* rock-salt CsH in Fm-3m: LDA bulk modulus 12 GPa [experiment: bulk modulus = 7.6 GPa (X-ray diffraction)]